Experimental results

formula, source, volume of the unit cell
"Sb5IO7 (P21/c, Z = 4, diffraction)", experimental, "998.5 Å³, or 19.20 Å³ per atom"
"MgH4S2O9 (P21/c, Z = 4, diffraction)", experimental, "654 Å³, or 10.22 Å³ per atom"
"Ta3P (Ti3P type, P42/n, Z = 8)", experimental, "516.8 Å³, or 16.15 Å³ per atom"
"C4H9I2Si (P-1, 32 atoms per cell, 293 K, diffraction)", experimental, "443.8 Å³, or 13.87 Å³ per atom"
"AlAsO4 (P3121, 18 atoms per cell, diffraction)", experimental, "245.8 Å³, or 13.66 Å³ per atom"
"Rb4Au6S5 (P-62c, Z = 2, diffraction)", experimental, "858.8 Å³, or 28.63 Å³ per atom"
"Na7Sr2Fe7F32 (Fddd, Z = 8, diffraction)", experimental, "5041 Å³, or 13.13 Å³ per atom"
"Co2C (Pnnm, 6 atoms per cell, diffraction)", experimental, "56.3 Å³, or 9.38 Å³ per atom"
"NaH (rocksalt, Fm-3m, Z = 4)", experimental, "115.6 Å³, or 14.46 Å³ per atom"
"SnF4 (I4/mmm, 10 atoms per cell, diffraction)", experimental, "130.1 Å³, or 13.01 Å³ per atom"
"Ti (ω, P6/mmm, 3 atoms per cell)", experimental, "52.17 Å³, or 17.39 Å³ per atom"
"Sr2CaMoO6 (P21/c, 20 atoms per cell, diffraction)", experimental, "275.9 Å³, or 13.79 Å³ per atom"
"YVO4 (wakefieldite, I41/amd, 24 atoms per cell)", experimental, "317.5 Å³, or 13.23 Å³ per atom"
"CuSn (NiAs type, P63/mmc, Z = 2)", experimental, "77.78 Å³, or 19.44 Å³ per atom"
"AsSe (P21/c, Z = 16, diffraction)", experimental, "853.7 Å³, or 26.68 Å³ per atom"
"Zr2Mn3Ni (alloy, P63/mmc, 12 atoms per cell, powder XRD)", experimental, "177 Å³, or 14.75 Å³ per atom"